Measured properties

Researchers measured Ba2B5HO10 (P21/c, Z = 4, 293 K, diffraction) and found that its conventional cell volume is 838.3 Å³.

When HgF2 (fluorite or antifluorite, Fm-3m, Z = 4) is measured, the conventional cell volume is 171 Å³.

When BaHfSi3O9 (P-6c2, Z = 2, diffraction) is measured, the conventional cell volume is 397.5 Å³.

When CuHgSI (Pna21, Z = 4) is measured, the conventional cell volume is 418.8 Å³.

Researchers measured BaZnF4 (Cmc21, Z = 4, 200 K, diffraction) and found that its conventional cell volume is 356.8 Å³.

Researchers measured Ho6GaCo2 (Immm, Z = 4, diffraction) and found that its conventional cell volume is 853.8 Å³.

When LiTiSe2 (P-3m1, Z = 1) is measured, the conventional cell volume is 74.52 Å³.

Researchers measured Y (hcp, P63/mmc, 2 atoms per cell, 298 K) and found that its conventional cell volume is 65.86 Å³.

Researchers measured Ni (cubic, Fm-3m, 4 atoms per cell, 300 K) and found that its conventional cell volume is 43.61 Å³.

Researchers measured Pr(OH)3 (P63/m, 14 atoms per cell, single crystal, single-crystal XRD) and found that its conventional cell volume is 136 Å³.

Researchers measured SrCuP (P63/mmc, Z = 2, X-ray diffraction) and found that its conventional cell volume is 124.7 Å³.

When LaPdGe3 (BaNiSi3 type, I4mm, 10 atoms per cell) is measured, the conventional cell volume is 200.1 Å³.